Q: What does Boltzmann equation in the hybrid HSE06 give for chalcopyrite-type SnZnP2?
A: The coherence (tunnelling) conductivity normalised to total κL at 300 K (HSE06 + BTE) is 0.53 %, the κL,max/κL,min (HSE06, 300 K) is 1.05, the smallest principal value of the lattice thermal conductivity tensor at 300 K (HSE06) is 37.24 W/mK, the average frequency-normalised phonon broadening at 300 K at the HSE06 level is 0.4 % and the direction-averaged lattice thermal conductivity κ_lat at 300 K from the HSE06 phonon BTE is 37.83 W/mK.
Experimentally, it has a thermal conductivity of 4.2 W/(m K) (polycrystal, 300 K, flash thermal diffusivity).

Q: What does Boltzmann equation in the hybrid HSE06 give for Mn3O4 (I41/amd)?
A: The coherence (tunnelling) conductivity normalised to total κL at 300 K (HSE06 + BTE) is 4.56 % and the average phonon linewidth-to-frequency ratio at 300 K from the Boltzmann transport equation with HSE06 is 1.72 %.